Calculated properties

| Crystal | Space group | Case | Method | Remark | Result | experimental value |
|---|---|---|---|---|---|---|
| corundum-type Mg$_{4}$O$_{9}$Ta$_{2}$ | - | - | DFT (r2SCAN) | without LO-TO splitting | maximum zone-center phonon frequency (no LO-TO splitting) 818 cm-1 | highest zone-centre phonon = 823 cm⁻¹ (powder, 84 K, Raman scattering) |
| F$_{4}$GdRb | P4/mmm | - | DFT (r2SCAN) | - | energy separation between the spin-up and spin-down valence band maxima 0.25 eV; opposite-spin conduction band edge above the CBM 0.61 eV | - |
| CaC12 | P6/mmm | - | r²SCAN+rVV10 | - | shear modulus μ 104 GPa; elastic modulus (E) 254 GPa; Poisson's ratio ν 0.22; density 2.48 g/cm³; bulk modulus B 64.2 GPa; A$_{U}$ 75 | - |
| Br$_{2}$ISc | C2/m | - | sX-LDA | - | CBM effective mass 0.90 m0 | - |
| Ga$_{4}$IrPd$_{3}$Y$_{2}$ | P$\bar{4}$m2 | - | DFT (r2SCAN) | - | Fermi-level density of states g(E$_{F}$) in the presence of SOC 0.55 per eV per atom | - |
| NaGeO(PO4) | C2/c | - | r²SCAN shifted to the HSE06 gap | - | direct absorption onset at α = 1 μm⁻¹ 6.09 eV; theoretical energy difference ΔE (absorption onset minus band gap) 0.43 eV; direct absorption onset at α = 10 μm⁻¹ 6.94 eV; α$_{direct}$ at λ = 589 nm 0.00 per μm; η$_{max}$ of an ideal 0.5 μm thick solar cell (direct transitions only) 0.0 % | - |
| PbSeO3 | P21/m | - | DFT (r2SCAN) | - | volume per atom 16 Å³ per atom | volume = 16.00 Å³/atom (diffraction) |
| AgLiP$_{2}$Sr$_{2}$ | Pmma | - | MS2 | doubtful: it includes the strain energy of another functional's geometry | energy relative to the P$\bar{6}$m2 ordering -1.181 meV per atom | - |
| Cu$_{4}$MgPd$_{4}$ | I4/mmm | - | PET-OMat-S (machine-learned potential) | - | formation energy from the elements -0.2 eV/atom | - |
| Li3In(BO3)2 | P21/c | - | DFT (r2SCAN) | - | E$_{hull}$ 5 meV per atom; E$_{coh}$ per atom 5.41 eV/atom; density 3.60 g/cm³ | - |
| β-Ga2O3 | C2/m | C on O's site next to Si on Ga's site | DFT (r2SCAN) | - | energy of the lowest-lying structure found with net charge -1 and pair distance 3.4 Å, referenced to the closest pair 0.02 eV; energy of the lowest-lying structure found with net charge -1 and pair distance 3.57 Å, referenced to the closest pair 0.16 eV; energy of the lowest-lying structure found with net charge -1 and pair distance 4.23 Å, referenced to the closest pair 0.00 eV; energy of the lowest-lying structure found with net charge -1 and pair distance 4.34 Å, referenced to the closest pair -0.04 eV; energy of the lowest-lying structure found with net charge -1 and pair distance 4.41 Å, referenced to the closest pair 0.17 eV | - |
| ScTe$_{3}$ | Cmcm | nanosheet, 1 layer | rVV10 | doubtful | cleavage energy E$_{cl}$ 0.4 J/m^2 | - |
| ordered MgSe$_{0.75}$S$_{0.25}$ | R3m | - | hybrid DFT (HSE06) | - | total magnetic moment per atom 0.0 Bohr magnetons per atom | - |
| Ba$_{3}$Br$_{2}$O$_{5}$Y$_{2}$ | I4/mmm | - | DFT (r2SCAN) | - | formation energy from the elements -3.2 eV/atom | - |
| AgAu$_{3}$Li$_{4}$Te$_{4}$ | C2/m | - | DFT (PBEsol) | - | theoretical lowest direct bandgap 1.597 eV | - |
| LaPrO2Te | No. 107 | - | r²SCAN shifted to the HSE06 gap | 4f levels left out | direct absorption onset at α = 1 μm⁻¹ 3.00 eV; theoretical energy difference ΔE (absorption onset minus band gap) 0.44 eV; direct absorption onset at α = 10 μm⁻¹ 3.14 eV; α$_{direct}$ at λ = 589 nm 0.00 per μm; η$_{max}$ of an ideal 0.5 μm thick solar cell (direct transitions only) 3.8 % | - |
| CaCl$_{6}$InY | P$\bar{3}$1c | - | r²SCAN+rVV10 | - | E$_{hull}$ 33 meV per atom; E$_{coh}$ per atom 4.24 eV/atom; density 2.73 g/cm³ | - |
| CuPd$_{5}$Ti$_{2}$ | I4/mmm | -2.4% biaxial strain in the (001) plane | DFT (PBEsol) | - | frequency of the lowest Γ-point optical mode (negative values denote imaginary frequencies) 84.59 cm-1 | - |
| Be$_{3}$Cd$_{2}$Se$_{7}$Zn$_{2}$ | R3m | - | optB86b-vdW | - | formation energy from the elements -0.6 eV/atom | - |
| beta-cristobalite O$_{2}$Si | I$\bar{4}$2d | +1.5% biaxial strain in the (100) plane | DD-RSH-CAM | - | theoretical lowest direct bandgap 10.99 eV | unstrained O2Si (P42/mnm): optical gap = 8.75 eV (single crystal, 290 K, optical absorption threshold) |
| IrNb$_{14}$Ru | Cmmm | - | DFT (r2SCAN) | - | ε$_{2}$ at 0.5 eV excluding the intraband (Drude) term 104; ε$_{2}$ at 0.75 eV excluding the intraband (Drude) term 58; ε$_{2}$ at 1 eV excluding the intraband (Drude) term 47; ε$_{2}$ at 1.25 eV excluding the intraband (Drude) term 42; ε$_{2}$ at 1.5 eV excluding the intraband (Drude) term 37; ε$_{2}$ at 2 eV excluding the intraband (Drude) term 28 | - |
| AlGeI | Cmcm | - | r²SCAN+rVV10 | - | m$_{h}$* along a 0.13 m0; m*$_{h}$,b 2.1 m0; effective mass of holes in the c direction 2.2 m0 | - |
| Cl$_{6}$DyRbSn | P312 | - | r²SCAN+rVV10 | - | electron DOS mass m$_{de}$ 2.8 m0; effective density of states in the conduction band at room temperature 1.2e+20 cm^-3; energy separation between the two lowest conduction bands 0.08 eV; valence-band hole effective mass 7.2 m0; hole DOS mass m$_{dh}$ 7.6 m0; effective density of states at the valence band edge at room temperature 5.3e+20 cm^-3 | - |
| Co$_{5}$Ga$_{4}$V | P4/mmm | - | DFT (r2SCAN) | - | slope of ln(magnetic moment) vs. ln(volume) 1.85; bulk modulus B 184 GPa | - |